DFT results

AgF3Mn (space group #167) (start: r²SCAN) was studied in G0W0@r2SCAN, where its G0W0 quasiparticle band gap (r2SCAN starting point) equals 3.41 eV, its spin-conserving Eg^dir (G0W0/r²SCAN) equals 3.51 eV, its energy separation between spin-up and spin-down conduction band edges from one-shot GW on r2SCAN equals 0.00 eV and its spin splitting ΔE_VBM (G₀W₀/r²SCAN) equals 0.00 eV.
Within G0W0@r2SCAN, CrFeO6Rh2 (space group #146) (start: r²SCAN) is found to have a G0W0 quasiparticle band gap (r2SCAN starting point) of 1.58 eV, a spin-conserving Eg^dir (G0W0/r²SCAN) of 1.70 eV, an energy separation between spin-up and spin-down conduction band edges from one-shot GW on r2SCAN of 0.85 eV and a spin splitting ΔE_VBM (G₀W₀/r²SCAN) of 0.18 eV.
Experimentally, SrMnO3 (4H hexagonal perovskite, P63/mmc) has a band gap of 2.5 eV (film, UV-Vis transmission). Within G0W0@r2SCAN, SrMnO3 (space group Pm-3m) (start: r²SCAN) is found to have a G0W0 quasiparticle band gap (r2SCAN starting point) of 2.15 eV, a spin-conserving Eg^dir (G0W0/r²SCAN) of 2.24 eV, an energy separation between spin-up and spin-down conduction band edges from one-shot GW on r2SCAN of 0.00 eV and a spin splitting ΔE_VBM (G₀W₀/r²SCAN) of 0.00 eV.
Within G0W0@r2SCAN, CoMnO3 (space group #148) (start: r²SCAN) is found to have a G0W0 quasiparticle band gap (r2SCAN starting point) of 0.99 eV, a spin-conserving Eg^dir (G0W0/r²SCAN) of 1.02 eV, an energy separation between spin-up and spin-down conduction band edges from one-shot GW on r2SCAN of 0.32 eV and a spin splitting ΔE_VBM (G₀W₀/r²SCAN) of 1.09 eV.
In the lab, MnO (Fm-3m) shows a band gap of 4.1 eV (powder, O K-edge x-ray emission and absorption). Within G0W0@r2SCAN, wurtzite MnO (space group P63mc) (start: r²SCAN) is found to have a G0W0 quasiparticle band gap (r2SCAN starting point) of 1.58 eV, a spin-conserving Eg^dir (G0W0/r²SCAN) of 1.63 eV, an energy separation between spin-up and spin-down conduction band edges from one-shot GW on r2SCAN of 0.00 eV and a spin splitting ΔE_VBM (G₀W₀/r²SCAN) of 0.00 eV.
BaMn2O3 (space group #71) (start: r²SCAN) was studied in G0W0@r2SCAN, where its G0W0 quasiparticle band gap (r2SCAN starting point) equals 2.33 eV, its spin-conserving Eg^dir (G0W0/r²SCAN) equals 2.61 eV, its energy separation between spin-up and spin-down conduction band edges from one-shot GW on r2SCAN equals 0.00 eV and its spin splitting ΔE_VBM (G₀W₀/r²SCAN) equals 0.00 eV.